Within r2SCAN meta-GGA, CaTiO₃ (calcium titanate) [R3c, rhombohedral] is found to have an optical dielectric constant of 5.22, a wavenumber of the lowest optical phonon at the Γ point of 108 cm⁻¹ and a frequency of the highest optical mode at the Γ point (LO–TO splitting included) of 831 cm⁻¹. Measurements on CaTiO3 (Pnma) find an electronic permittivity of 5.7 (single crystal, infrared reflectivity fit).
Lu2AgCuTe4 [P3m1] was studied in r2SCAN meta-GGA, where its optical dielectric constant equals 9.60.
Within r2SCAN meta-GGA, SeO₂ (selenium dioxide) [Pmc2₁, orthorhombic] is found to have an optical dielectric constant of 3.28, a wavenumber of the lowest optical phonon at the Γ point of 31 cm⁻¹, a frequency of the highest optical mode at the Γ point (LO–TO splitting included) of 969 cm⁻¹ and an average frequency of the IR-active modes of 194 cm⁻¹.
Within r2SCAN meta-GGA, Cs2Na3(CN2)2(N3) [Cm] is found to have an optical dielectric constant of 2.69, a wavenumber of the softest optical phonon of 36 cm⁻¹, a frequency of the highest optical mode at the Γ point (LO–TO splitting included) of 2167 cm⁻¹ and a frequency of Na vibrating in phase with its periodic images of 191 cm⁻¹.
Within r2SCAN meta-GGA, SnClF [P4/nmm] is found to have an optical dielectric constant of 5.05.
TeCl [C2/m, monoclinic] was studied in r2SCAN meta-GGA, where its optical dielectric constant equals 7.99.
Within r2SCAN meta-GGA, AgC₂O₂ [C2/m, monoclinic] is found to have an optical dielectric constant of 4.35.
ThSe2 [Amm2] was studied in r2SCAN meta-GGA, where its optical dielectric constant equals 9.96, its wavenumber of the softest optical phonon equals 31 cm⁻¹, its frequency of the highest optical mode at the Γ point (LO–TO splitting included) equals 225 cm⁻¹, its combined spectral width of the hyperbolic regions equals 133 cm⁻¹ and its ω_min of the polar optical modes equals 31 cm⁻¹.
ScP₂O₆F [I-42d, tetragonal] was studied in DFT (PBEsol), where its optical dielectric constant equals 2.73, its wavenumber of the lowest optical phonon at the Γ point equals 60 cm⁻¹ and its frequency of the highest optical mode at the Γ point (LO–TO splitting included) equals 1304 cm⁻¹.
Within r2SCAN meta-GGA, TlCaF3 [Pm-3m] is found to have an optical dielectric constant of 2.79, a wavenumber of the lowest optical phonon at the Γ point of -52 cm⁻¹ and a frequency of the highest optical mode at the Γ point (LO–TO splitting included) of 486 cm⁻¹.
Within r2SCAN meta-GGA, TaO₂Br (tantalum dioxybromide) [Cmcm, orthorhombic] is found to have an optical dielectric constant of 5.02.
Within r2SCAN meta-GGA, PbGe₂Br₃Cl₃ [P31m, trigonal] is found to have an optical dielectric constant of 4.94.
Hf₇O₁₀F₈ [Pc, monoclinic] was studied in HSE06 hybrid DFT, where its optical dielectric constant equals 3.10.
Within r2SCAN meta-GGA, LiGeBr3 [P63] is found to have an optical dielectric constant of 4.50.
PbI₂ (lead iodide) [R3m, rhombohedral] was studied in r2SCAN meta-GGA, where its optical dielectric constant equals 5.60. When PbI2 (2H, P-3m1) is measured, the electronic permittivity is 5.9 (along c).
Within r2SCAN meta-GGA, SmSCl [Pmmn] is found to have an optical dielectric constant of 4.38.
Within HSE06 hybrid DFT, Bi(HF₂)₃ [Pm-3, cubic] is found to have an optical dielectric constant of 2.76, a wavenumber of the lowest optical phonon at the Γ point of -132 cm⁻¹ and a frequency of the highest optical mode at the Γ point (LO–TO splitting included) of 1792 cm⁻¹.
Within r2SCAN meta-GGA, CdSn₄Te₅ [P3m1, trigonal] is found to have an optical dielectric constant of 23.41.
Within HSE06 hybrid DFT, paraelectric lithium tantalate is found to have an optical dielectric constant of 4.53, a wavenumber of the lowest optical phonon at the Γ point of -166 cm⁻¹ and a frequency of the highest optical mode at the Γ point (LO–TO splitting included) of 931 cm⁻¹. In the lab, LiTaO3 (R3c) shows an electronic permittivity of 4.527 (single crystal, along c, 300 K, polarized infrared reflectivity).
La2MgO4 [P42/ncm] was studied in r2SCAN meta-GGA, where its optical dielectric constant equals 4.44, its wavenumber of the lowest optical phonon at the Γ point equals 76 cm⁻¹, its frequency of the highest optical mode at the Γ point (LO–TO splitting included) equals 697 cm⁻¹ and its average frequency of the IR-active modes equals 190 cm⁻¹.
TaO2(ClO2) [Pm] was studied in r2SCAN meta-GGA, where its optical dielectric constant equals 4.11.
Within r2SCAN meta-GGA, NaYF₄ (sodium yttrium fluoride) [P3, trigonal] is found to have an optical dielectric constant of 2.30.
In₂S₃ (indium sulfide) [Pbcn, orthorhombic] was studied in r2SCAN meta-GGA, where its optical dielectric constant equals 8.36. Measurements on In2S3 (β, I41/amd) find an electronic permittivity of 6.5 (300 K, n-type).
rhombohedral CsGeBr3 [R3m] was studied in r2SCAN meta-GGA, where its optical dielectric constant equals 5.17.